orthorhombic LiBiZr2S6 [Pmm2]
functional: HSE06@PBE
calculated band gap: 2.17 eV

cubic AuGa [P213]
functional: r2SCAN meta-GGA
density: 11.66 g/cm³
energy above competing phases: 102 meV/atom
cohesive energy: 3.25 eV/atom
states at Fermi level: 0.28 per eV per atom

SrAlSiH [P-3m1]
functional: r²SCAN+D3
calculated band gap: 0.49 eV
observed: SrAlSiH (P3m1): band gap = 0.63 eV (powder, optical absorption)

rhombohedral K3LuBr6 [R3]
functional: r²SCAN+rVV10
density: 3.55 g/cm³
energy above competing phases: 32 meV/atom
cohesive energy: 3.64 eV/atom

2H-SnS2 [P-3m1], Br substituting for S, under +1.6% of biaxial strain in the (0001) plane, 1 in 18
functional: PBE+D3(BJ)
substitution energy: -0.02 eV

CrB-type niobium monoboride
functional: PET-OMAD-S (machine-learned potential)
volume: 11.2 Å³/atom
observed: volume = 11.39 Å³/atom (diffraction)

hexagonal sodium lanthanum sulfide [P63mc]
functional: DD-r²SCANH with spin-orbit coupling
excess of the least direct gap over the band gap by DD-r2SCANH: 0.27 eV

monoclinic KAsS2 [Pc]
functional: rev-vdW-DF2
density: 2.59 g/cm³
energy above competing phases: 27 meV/atom

body-centered cubic vanadium, at 3 GPa
functional: GGA-PBEsol
bulk modulus: 209 GPa
observed: V (Im-3m) at ambient pressure: bulk modulus = 162 GPa

Heusler MgNi2In [Fm-3m]
functional: r2SCAN meta-GGA
resistivity at 300 K of a square wire 8 nm wide in r2SCAN: 16.4 μΩ cm

orthorhombic Y5Rh4C8Cl2 [Amm2]
functional: GGA-PBE
net moment: 0.00 μB/atom

orthorhombic SrCu3O4 [Cmmm]
functional: r²SCAN+rVV10
density: 5.46 g/cm³
cohesive energy: 4.58 eV/atom

orthorhombic Cs2KNaTe2 [Cmcm]
functional: r2SCAN meta-GGA
density: 3.41 g/cm³
energy above competing phases: 73 meV/atom
cohesive energy: 2.49 eV/atom

hexagonal HfPt3 [P63/mmc]
functional: r2SCAN meta-GGA
bulk modulus: 250 GPa

rhombohedral K4CdAs2 [R-3m]
functional: LAK
calculated band gap: 0.99 eV

cubic Cs2TlMoF6 [Fm-3m]
functional: GGA-PBE
largest atomic moment: 1.69 μB
magnetisation: 0.16 T
lead of parallel spins over the best other order: 0.0 meV per magnetic atom

rock-salt rubidium chloride
functional: GGA-PBEsol
calculated smallest direct gap: 4.890 eV
observed: band gap = 8.3 eV

RhSbTe [Pca21]
functional: r2SCAN meta-GGA
remark: without LO-TO splitting
top optical phonon: 220 cm-1

tetragonal CuZn2AlS4 [I-4], temperature: 300, bands: hse06, carriers: holes, doping: 19
functional: strained cells' levels (r²SCAN, without spin-orbit coupling)
holes' deformation potential: 0.8 eV

Tl2Np2O7 [C2/m]
functional: r2SCAN meta-GGA
largest atomic moment: 0.86 μB
magnetisation: 0.00 T
lead of parallel spins over the best other order: -8 meV per magnetic atom

BeCr3O6 [Pmn21]
functional: HSE06 hybrid DFT
largest atomic moment: 2.42 μB
magnetisation: 1.01 T
lead of parallel spins over the best other order: 12 meV per magnetic atom

PbMnO3 [R-3m], compare: structure
functional: RPBE against the same structure
energy in RPBE above the lower structure in its try's report: 93 meV per atom

trigonal YScN2 [P3m1]
functional: GGA-PBEsol
elastic Debye temperature: 457.0 K

tetragonal tungsten disilicide(001) slab, 3.9 Å film
functional: GGA-PBE
density of states within about 0.2 eV of the Fermi level: 1.070 states/eV per atom

NdHg [Pm-3m]
functional: r2SCAN meta-GGA
remark: 4f moments left out
net moment: 0.23 μB/atom

trigonal TaSi3C4 [P3m1], scandium substitutional on tantalum, 1 in 4
functional: MACE-MPA-0 (machine-learned potential)
substitution energy: -0.35 eV

monoclinic lithium molybdate [P21/c]
functional: r2SCAN meta-GGA
electron self-trapping energy: 0.93 eV
depth of the self-trapped electron's level: 2.02 eV
depth of the level of an electron self-trapped on Mo: 2.02 eV

Mg4Hg3Pb [Im-3m]
functional: isotropic Eliashberg theory in PBEsol
superconducting temperature by isotropic Eliashberg theory: 1.3 K

tetragonal CuZn2O3 [I4/mmm]
functional: r²SCAN+D3(BJ)
spin polarisation near the Fermi level: -93.75 %
largest spin moment on one atom: 0.627 μB

3C-silicon carbide [F-43m], -1% uniaxial strain along [001]
functional: TPSS
remark: doubtful: the result may have an error that comes from the set-up or the analysis
mean electron mass: 0.29 m_e
observed: unstrained SiC (zincblende, F-43m): electron mass = 0.31 m_e

monoclinic GaAlO3(010) slab [Cc], 11.2 Å film
functional: r2SCAN meta-GGA
surface electron affinity: 3.70 eV

trigonal Cs2Lu3Zn5Ge5 [P3m1]
functional: r2SCAN meta-GGA
density: 6.87 g/cm³
energy above competing phases: 40 meV/atom
cohesive energy: 3.19 eV/atom
states at Fermi level: 0.28 per eV per atom